1. CaAl2Si2-type As2BaMg2: PBEsol minimum optical phonon frequency ω_min at the Γ point (imaginary modes negative) 92.04 cm^-1, average linear thermal expansion coefficient at 300 K 12.78 10⁻⁶/K, linear thermal expansion coefficient perpendicular to the c axis at 300 K 11.62 10⁻⁶/K, α_c at 300 K 15.08 10⁻⁶/K, overall Grueneisen parameter (T = 300 K) 1.271, isobaric heat capacity C_p at T = 300 K 119.30 J/(mol K)
2. half-Heusler TiPtGe (space group F-43m): PET-OMAD-S (machine-learned potential) minimum optical phonon frequency ω_min at the Γ point (imaginary modes negative) 199.0 cm^-1, average linear thermal expansion coefficient at 300 K 7.400 10⁻⁶/K, overall Grueneisen parameter (T = 300 K) 1.566, isobaric heat capacity C_p at T = 300 K 70.14 J/(mol K), entropy at 298.15 K 93.03 J/(mol K)
3. chalcopyrite AgAlSe2: PBEsol minimum optical phonon frequency ω_min at the Γ point (imaginary modes negative) 25.82 cm^-1, average linear thermal expansion coefficient at 300 K 3.681 10⁻⁶/K, overall Grueneisen parameter (T = 300 K) 0.429, isobaric heat capacity C_p at T = 300 K 92.68 J/(mol K), entropy at 298.15 K 151.44 J/(mol K)
4. trigonal ordered Mg0.5Cd0.5Se (space group P3m1, trigonal): PET-OMAD-S (machine-learned potential) minimum optical phonon frequency ω_min at the Γ point (imaginary modes negative) 36.27 cm^-1, average linear thermal expansion coefficient at 300 K 3.292 10⁻⁶/K, linear thermal expansion coefficient perpendicular to the c axis at 300 K 5.277 10⁻⁶/K, α_c at 300 K -0.678 10⁻⁶/K, overall Grueneisen parameter (T = 300 K) 0.326, isobaric heat capacity C_p at T = 300 K 47.24 J/(mol K)
5. monoclinic HfO2 (space group P21/c): PBEsol minimum optical phonon frequency ω_min at the Γ point (imaginary modes negative) 118.3 cm^-1, average linear thermal expansion coefficient at 300 K 5.436 10⁻⁶/K, overall Grueneisen parameter (T = 300 K) 1.136, isobaric heat capacity C_p at T = 300 K 56.70 J/(mol K), entropy at 298.15 K 54.93 J/(mol K) [experiment: linear thermal expansion coefficient = 6.3 10⁻⁶/K (monoclinic, 298 to 1773 K), heat capacity = 60.3 J/(mol K) (298.15 K, evaluated compilation), standard entropy = 59 J/(mol K) (monoclinic)]
6. BaCu2Se2 (space group I4/mmm): PBEsol minimum optical phonon frequency ω_min at the Γ point (imaginary modes negative) 52.77 cm^-1, average linear thermal expansion coefficient at 300 K 23.32 10⁻⁶/K, linear thermal expansion coefficient perpendicular to the c axis at 300 K 28.37 10⁻⁶/K, α_c at 300 K 13.21 10⁻⁶/K, overall Grueneisen parameter (T = 300 K) 2.357, isobaric heat capacity C_p at T = 300 K 127.30 J/(mol K) [experiment: BaCu2Se2 (Pnma): Grüneisen parameter = 2.03 (295 K, heat capacity with expansion and bulk modulus from synchrotron XRD)]
7. monoclinic intermetallic AuCuAl2 (space group P2/m, monoclinic): PBEsol minimum optical phonon frequency ω_min at the Γ point (imaginary modes negative) 93.17 cm^-1, average linear thermal expansion coefficient at 300 K 18.25 10⁻⁶/K, overall Grueneisen parameter (T = 300 K) 2.416, isobaric heat capacity C_p at T = 300 K 97.92 J/(mol K), entropy at 298.15 K 140.40 J/(mol K)
8. rhombohedral sodium indium sulfide (NaInS2) (space group R-3m, rhombohedral): PET-OMAD-S (machine-learned potential) minimum optical phonon frequency ω_min at the Γ point (imaginary modes negative) 121.2 cm^-1, average linear thermal expansion coefficient at 300 K 21.22 10⁻⁶/K, linear thermal expansion coefficient perpendicular to the c axis at 300 K 18.96 10⁻⁶/K, α_c at 300 K 25.73 10⁻⁶/K, overall Grueneisen parameter (T = 300 K) 1.588, isobaric heat capacity C_p at T = 300 K 96.32 J/(mol K)
9. tetragonal AlBP2 (space group P-4m2, tetragonal): PBEsol minimum optical phonon frequency ω_min at the Γ point (imaginary modes negative) 180.2 cm^-1, average linear thermal expansion coefficient at 300 K 3.341 10⁻⁶/K, linear thermal expansion coefficient perpendicular to the c axis at 300 K 3.351 10⁻⁶/K, α_c at 300 K 3.320 10⁻⁶/K, overall Grueneisen parameter (T = 300 K) 0.586, isobaric heat capacity C_p at T = 300 K 74.40 J/(mol K)
10. tetragonal indium gallium nitride (In2GaN3) (space group I-4m2, tetragonal): PET-OMAD-S (machine-learned potential) minimum optical phonon frequency ω_min at the Γ point (imaginary modes negative) 98.13 cm^-1, average linear thermal expansion coefficient at 300 K 4.361 10⁻⁶/K, overall Grueneisen parameter (T = 300 K) 0.833, isobaric heat capacity C_p at T = 300 K 115.38 J/(mol K), entropy at 298.15 K 126.84 J/(mol K)
11. WV2Ru (space group Fm-3m): PBEsol minimum optical phonon frequency ω_min at the Γ point (imaginary modes negative) 206.2 cm^-1, average linear thermal expansion coefficient at 300 K 6.030 10⁻⁶/K, overall Grueneisen parameter (T = 300 K) 1.747, isobaric heat capacity C_p at T = 300 K 93.92 J/(mol K), entropy at 298.15 K 110.24 J/(mol K)
12. hcp Os: PET-OMAD-S (machine-learned potential) minimum optical phonon frequency ω_min at the Γ point (imaginary modes negative) 168.2 cm^-1, average linear thermal expansion coefficient at 300 K 3.755 10⁻⁶/K, linear thermal expansion coefficient perpendicular to the c axis at 300 K 2.689 10⁻⁶/K, α_c at 300 K 5.886 10⁻⁶/K, overall Grueneisen parameter (T = 300 K) 1.534, isobaric heat capacity C_p at T = 300 K 23.66 J/(mol K) [experiment: linear thermal expansion coefficient = 4.6 10⁻⁶/K (hexagonal, 298 K), linear thermal expansion coefficient = 4.9 10⁻⁶/K (hcp, in the basal plane), linear thermal expansion coefficient = 5.8 10⁻⁶/K (hcp, along c, 323 K), Grüneisen parameter = 2.1 (295 K, Grüneisen's first rule), heat capacity = 24.7 J/(mol K) (300 K)]
13. tetragonal platinum indium phosphide (Pt5InP) (space group P4/mmm, tetragonal): PET-OMAD-S (machine-learned potential) minimum optical phonon frequency ω_min at the Γ point (imaginary modes negative) 58.89 cm^-1, average linear thermal expansion coefficient at 300 K 9.591 10⁻⁶/K, overall Grueneisen parameter (T = 300 K) 2.478, isobaric heat capacity C_p at T = 300 K 169.68 J/(mol K), entropy at 298.15 K 269.08 J/(mol K)
14. rhombohedral PbSeSnTe (space group R3m, rhombohedral): PBEsol minimum optical phonon frequency ω_min at the Γ point (imaginary modes negative) 41.76 cm^-1, average linear thermal expansion coefficient at 300 K 19.08 10⁻⁶/K, overall Grueneisen parameter (T = 300 K) 2.079, isobaric heat capacity C_p at T = 300 K 101.88 J/(mol K), entropy at 298.15 K 201.96 J/(mol K)
15. NaSnP (space group P63mc): PBEsol minimum optical phonon frequency ω_min at the Γ point (imaginary modes negative) 36.95 cm^-1, average linear thermal expansion coefficient at 300 K 17.66 10⁻⁶/K, linear thermal expansion coefficient perpendicular to the c axis at 300 K 12.65 10⁻⁶/K, α_c at 300 K 27.67 10⁻⁶/K, overall Grueneisen parameter (T = 300 K) 1.084, isobaric heat capacity C_p at T = 300 K 71.52 J/(mol K)
16. tetragonal intermetallic TaW2 (space group I4/mmm, tetragonal): PBEsol minimum optical phonon frequency ω_min at the Γ point (imaginary modes negative) 162.6 cm^-1, average linear thermal expansion coefficient at 300 K 4.714 10⁻⁶/K, overall Grueneisen parameter (T = 300 K) 1.645, isobaric heat capacity C_p at T = 300 K 72.42 J/(mol K), entropy at 298.15 K 99.03 J/(mol K)
17. cubic intermetallic VZn3 (space group Pm-3m, cubic), at 8 GPa: PBEsol minimum optical phonon frequency ω_min at the Γ point (imaginary modes negative) 177.6 cm^-1, average linear thermal expansion coefficient at 300 K 9.669 10⁻⁶/K, overall Grueneisen parameter (T = 300 K) 1.631, isobaric heat capacity C_p at T = 300 K 94.64 J/(mol K), entropy at 298.15 K 114.72 J/(mol K)
18. GeMgO3 ilmenite, at 8 GPa: PBEsol minimum optical phonon frequency ω_min at the Γ point (imaginary modes negative) 206.3 cm^-1, average linear thermal expansion coefficient at 300 K 5.821 10⁻⁶/K, overall Grueneisen parameter (T = 300 K) 1.204, isobaric heat capacity C_p at T = 300 K 87.20 J/(mol K), entropy at 298.15 K 66.65 J/(mol K) [experiment: GeMgO3 (R-3) at ambient pressure: linear thermal expansion coefficient = 7.77 10⁻⁶/K (333 K, X-ray powder diffraction); GeMgO3 (phase not stated) at ambient pressure: standard entropy = 70.5 J/(mol K) (298 K)]
19. cubic perovskite H3KMg: PBE minimum optical phonon frequency ω_min at the Γ point (imaginary modes negative) 183.6 cm^-1, average linear thermal expansion coefficient at 300 K 19.43 10⁻⁶/K, overall Grueneisen parameter (T = 300 K) 1.106, isobaric heat capacity C_p at T = 300 K 74.05 J/(mol K), entropy at 298.15 K 73.55 J/(mol K)
20. rhombohedral ordered Sc0.5Al0.5N (space group R3m, rhombohedral): PBEsol minimum optical phonon frequency ω_min at the Γ point (imaginary modes negative) 161.7 cm^-1, average linear thermal expansion coefficient at 300 K 3.666 10⁻⁶/K, linear thermal expansion coefficient perpendicular to the c axis at 300 K 4.435 10⁻⁶/K, α_c at 300 K 2.128 10⁻⁶/K, overall Grueneisen parameter (T = 300 K) 0.785, isobaric heat capacity C_p at T = 300 K 34.70 J/(mol K)
21. BaMg2Si2 (space group I4/mmm): PET-OMAD-S (machine-learned potential) minimum optical phonon frequency ω_min at the Γ point (imaginary modes negative) 119.8 cm^-1, average linear thermal expansion coefficient at 300 K 14.91 10⁻⁶/K, overall Grueneisen parameter (T = 300 K) 1.302, isobaric heat capacity C_p at T = 300 K 117.30 J/(mol K), entropy at 298.15 K 154.45 J/(mol K)
22. trigonal calcium germanide (CaGe2) (space group P-3m1, trigonal): PBEsol minimum optical phonon frequency ω_min at the Γ point (imaginary modes negative) 154.0 cm^-1, isobaric heat capacity C_p at T = 300 K 72.39 J/(mol K), entropy at 298.15 K 108.33 J/(mol K)
23. trigonal CSi (space group P3m1, trigonal): PBEsol minimum optical phonon frequency ω_min at the Γ point (imaginary modes negative) 174.5 cm^-1, average linear thermal expansion coefficient at 300 K 2.144 10⁻⁶/K, linear thermal expansion coefficient perpendicular to the c axis at 300 K 2.114 10⁻⁶/K, α_c at 300 K 2.203 10⁻⁶/K, overall Grueneisen parameter (T = 300 K) 0.607, isobaric heat capacity C_p at T = 300 K 28.24 J/(mol K) [experiment: CSi (6H, P63mc): linear thermal expansion coefficient = 4.3 10⁻⁶/K (in the basal plane); CSi (alpha, P63mc): heat capacity = 26.8 J/(mol K) (ceramic, 298 K, sintered, drop calorimeter); CSi (hexagonal, P63mc): linear thermal expansion coefficient = 4 10⁻⁶/K (single crystal, whisker); CSi (phase not stated): Grüneisen parameter = 0.76 (high-temperature value, thermal expansion); CSi (α, P63mc): linear thermal expansion coefficient = 4.7 10⁻⁶/K (along c)]
24. rhombohedral HNSr2 (space group R-3m, rhombohedral): PBEsol minimum optical phonon frequency ω_min at the Γ point (imaginary modes negative) 107.5 cm^-1, average linear thermal expansion coefficient at 300 K 14.26 10⁻⁶/K, overall Grueneisen parameter (T = 300 K) 1.042, isobaric heat capacity C_p at T = 300 K 82.56 J/(mol K), entropy at 298.15 K 100.44 J/(mol K)